First-principles data

In$_2$SbScTe$_6$ (Pm, No. 6); rVV10; bulk elastic modulus 31 GPa
MgO$_9$Pb$_3$Ta$_2$ (P$\bar{3}$m1, No. 164); r2SCAN shifted to the HSE06 gap with spin–orbit coupling; photon energy at which the direct absorption coefficient reaches 1 μm⁻¹ 3.33 eV; calculated blueshift of the absorption onset from the bandgap 0.00 eV; photon energy at which the direct absorption coefficient reaches 10 μm⁻¹ 4.05 eV; direct optical absorption coefficient α at λ = 589 nm 0.00 per μm; maximum theoretical PV efficiency for a 0.5-micrometer-thick absorber (direct absorption only) 2.0 %
Ce$_2$CoSi$_3$ (P6/mmm, No. 191); DFT-r2SCAN; volume dependence of the magnetic moment, ∂ln m/∂ln V 3.43; hydrostatic bulk modulus 85.2 GPa
FeMnNb$_2$ (Fm$\bar{3}$m, No. 225); DFT-r2SCAN; volume per atom 14.4 A^3/atom
CH$_6$MnN$_{10}$ (P2$_1$/c, No. 14); r2SCAN+rVV10; distance to the convex hull 297 meV per atom; cohesive energy 4.03 eV atom⁻¹; volumetric mass density 1.89 g/cm3
Ba$_2$GeSe$_4$ (P2$_1$/m, No. 11), (001) surface, outermost layer Ba, subsurface Se; r2SCAN+rVV10; occupied surface-state level above the bulk VBM 0.15 eV; mean in-plane tensile surface stress 0.3 N/m
BrCrO$_3$Sr$_2$ (P4/nmm, No. 129); r2SCAN+U+rVV10; phonon cutoff frequency 713 1/cm; maximum longitudinal phonon frequency at the Gamma point 708 1/cm; mean phonon frequency 269 1/cm; Θ$_D$ from the first moment of the phonon DOS 516 K; maximum phonon gap width Δω$_{max}$ 31 1/cm; vibrational zero-point energy 50.0 meV per atom
InNZr$_3$ (Cmcm, No. 63), (130) surface, outermost layer In, subsurface 3 Zr; DFT-r2SCAN; mean in-plane tensile surface stress 2.1 N/m
AlGa$_3$N$_4$ (P3m1, No. 156), +1.6% uniaxial strain along [0001], other dimensions held; GFN1-xTB (tight binding); E(ε) − E(0) 1.984 meV per atom; stress along the uniaxial loading direction (positive for tension) 2.998 GPa
lithium tetrachlorogallate (P2$_1$/c, No. 14), mobile holes (h⁺); HSE06 with spin–orbit coupling (remark: The holes are so heavy that they may hop rather than move in bands, which the calculation assumes); maximum PF/τ at 300 K 7.8 ×10¹⁰ W/(m K² s); maximum PF/τ at 600 K 11 ×10¹⁰ W/(m K² s); maximum PF/τ at 900 K 10 ×10¹⁰ W/(m K² s)
ζ-Fe2N-type W$_2$C(111) on a L12 Ni$_3$Si(100) substrate; r2SCAN+rVV10; work of separation (WoS) 5.28 J/m²; shortest distance across the interface 2.00 Å; ΔΦ (film relative to the substrate) -0.57 eV
NiPt (P$\bar{1}$, No. 2); DFT-r2SCAN; ΔH$_f$ -0.09 eV atom⁻¹; vs measured: NiPt (P4/mmm): formation enthalpy = -19 kJ/mol (298 K, calorimetry)
V3Ru4Si (R-3m), (11-20) surface; DFT-r2SCAN; surface energy per unit area 2.52 J/m²
Co$_4$IrNi$_{15}$ (P4/mmm, No. 123); DFT-r2SCAN; Co spin moment magnitude (with SOC) 2.03 Bohr magnetons; Ir spin moment magnitude (with SOC) 0.68 Bohr magnetons; total spin moment M$_{spin}$ with spin–orbit coupling (SOC) 19.33 μB per formula unit
bismuth zinc oxyborate (Pba2, No. 32); DFT-r2SCAN; Pugh's ratio B/G 2.10; longitudinal sound velocity 4.90 km/s; transverse wave speed c$_T$ 2.65 km/s; average sound velocity 2.96 km/s; Debye temperature (Θ$_D$) 382 K; κ$_{min}$ 1.1 W m-1 K-1
Br$_4$CoK (Fddd, No. 70); r2SCAN+U+rVV10; average volume of potassium atoms by Bader partitioning 21.1 Å^3; average volume of cobalt atoms by Bader partitioning 12.6 Å^3; average volume of bromine atoms by Bader partitioning 41.4 Å^3